DFT results

- Cd3 Mg1 S3 Se1 (P3m1), (0001) biaxial strain, ε∥ = +2.4%, ε⊥ = 0: SCAN0 calculated lowest direct band-gap energy E_dir 2.842 eV
- lead selenide (P63/mmc): r²SCAN (remark: doubtful: the gap is so narrow that the bands may be crossed or inverted) calculated lowest direct band-gap energy E_dir 0.113 eV; vs lab value: PbSe (rocksalt, Fm-3m): smallest direct gap 0.29 eV (300 K)
- In4AlP2Sb3 (C2), +3.6% shear strain between [001] and [010]: HSE06 calculated lowest direct band-gap energy E_dir 0.885 eV, harmonic average of the effective mass of holes over crystal directions 0.139 mₑ
- chalcopyrite copper gallium telluride (I-42d), +3% [100] uniaxial strain, lateral dimensions fixed: PBEsol calculated lowest direct band-gap energy E_dir 0.195 eV; vs lab value: unstrained CuGaTe2 (chalcopyrite, I-42d): band gap 1.23 eV
- magnesium thioaluminate (R-3m): rVV10 calculated lowest direct band-gap energy E_dir 1.900 eV; vs lab value: MgAl2S4 (Pnma): optical gap 4.33 eV (at 13 K, by optical absorption, on a single crystal)
- Be2 Cd3 S1 Se4 (I-4m2), -3% (001) biaxial strain: evGW0@r2SCAN calculated lowest direct band-gap energy E_dir 2.003 eV
- Cd2 S1 Te1 (P-4m2), +3.6% [100] uniaxial strain, lateral dimensions fixed: HSE06 calculated lowest direct band-gap energy E_dir 1.213 eV
- chalcopyrite zinc tin phosphide (I-42d), at p = 1 GPa: M06-HF calculated lowest direct band-gap energy E_dir 5.811 eV; vs lab value: ZnSnP2 (chalcopyrite, I-42d) at ambient pressure: band gap 1.66 eV (at Γ)